formula	space group	system	functional	volume [Å³ per atom]	observed
β-lead dioxide	P42/mnm	-	vdW-DF-cx	14.3	volume = 13.87 Å³/atom (diffraction)
ZrCuPdAu intermetallic	Pmmm	-	DFT-LDA	15.8	-
vanadium palladium carbide (V3Pd2C2)	R-3m	-	r2SCAN meta-GGA	11.5	-
Ta3Ti3WIr5 intermetallic	Cmm2	-	DFT (PBEsol)	15.3	-
tantalum platinum germanide (TaPtGe)	P21/m	-	DFT (PBEsol)	15.9	-
Zr3TaCo8	R3m	-	r2SCAN meta-GGA	13.7	-
CrB-type yttrium monosilicide	Cmcm	-	vdW-DF-cx	21.2	-
ZrTiPt2Si2	R3m	-	DFT (PBEsol)	17.6	-
CaPaTaS6	P-31c	-	r2SCAN+rVV10	24.6	-
calcium lutetium nitride (Ca2Lu3N4)	R-3m	-	r2SCAN meta-GGA	16.4	-
ZrS2Br2	C2/m	-	r2SCAN+D3(BJ)	26.4	-
ordered Mg0.25Cd0.5Hg0.25Se	I-42m	(001) biaxial strain, ε = -2.4%	DFT-LDA	26.9	-